{"compound": "PbSSeZn", "space_group": "R3m, No. 160", "method": "DFT (PBE)", "lowest q = 0 optical phonon frequency ν_opt (minus sign if imaginary) [1/cm]": 39.16, "mean electronic dielectric constant ε_∞": 8.763, "polarization-averaged long-wavelength refractive index": 2.960}
{"compound": "GaIn3SSeTe2", "space_group": "Cm, No. 8", "method": "DFT (LDA)", "remark": "doubtful: it includes the strain energy of another functional's geometry", "formation energy from the elements [eV atom⁻¹]": -0.39}
{"compound": "TON-type SiGeO4 with 1 CF2 bridges", "method": "PBE-D4", "index of refraction": 1.542, "ε_static": 4.28, "density [g cm⁻³]": 2.68}
{"compound": "ScCrB4", "space_group": "Cmmm", "method": "DFT (r2SCAN)", "largest local moment [μ_B]": 1.46, "magnetisation μ_0M [T]": 0.00, "absolute value of the spin polarization at E_F [%]": 0.0, "min(E_non-FM) − E_FM [meV per magnetic atom]": -174}
{"compound": "rock-salt titanium(IV) carbide", "space_group": "Fm-3m, No. 225", "system": "+2.4% biaxial (001) strain at constant perpendicular cell length", "method": "DFT (PBEsol)", "electronic density of states near the Fermi level (within about 0.2 eV) [states/eV per atom]": 0.155, "mean Fermi speed [10⁵ m/s]": 5.561, "intraband plasma frequency ω_p (isotropic average) [eV]": 3.497, "free-carrier plasma energy in the ab plane [eV]": 3.529, "intraband plasma energy for polarisation parallel to the c axis [eV]": 3.432, "(ρλ)_avg over directions [10⁻¹⁶ Ω m²]": 24.54}
{"compound": "LaIrSi3", "space_group": "I4mm", "system": "+1% biaxial strain in the (001) plane", "method": "DFT (r2SCAN)", "volume per atom [Å3/atom]": 18.4, "experiment": "unstrained LaIrSi3 (I4mm): volume = 18.04 Å³/atom (diffraction)"}
{"compound": "CaZn4Al2Ge2", "space_group": "P4/mmm", "method": "DFT (r2SCAN)", "density [g cm⁻³]": 5.31, "energy of cohesion [eV atom⁻¹]": 2.69, "total density of states (TDOS) at E_F [per eV per atom]": 0.273}
{"compound": "B2FHgO3", "space_group": "P-3, No. 147", "method": "r2SCAN+rVV10", "formation energy from the elements [eV atom⁻¹]": -2.21}
{"compound": "PdRu", "space_group": "R-3m, No. 166", "system": "2/2 SL", "method": "PET-OMAD-S (machine-learned potential)", "volume per atom [Å3/atom]": 14.0}
{"compound": "TiMo2CN2", "space_group": "P-6m2", "method": "DFT (PBEsol)", "remark": "without LO-TO splitting", "highest phonon wavenumber at q = 0 (without LO–TO splitting) [1/cm]": 692}
{"compound": "O6Sn2SrZn", "space_group": "P-31m, No. 162", "method": "DFT (r2SCAN)", "electron effective mass [m0]": 0.37}
{"compound": "Al2Na2O9Ti3", "space_group": "P-3m1, No. 164", "method": "hybrid DFT (HSE06)", "calculated smallest valence-to-conduction band separation at the same k-point [eV]": 0.98}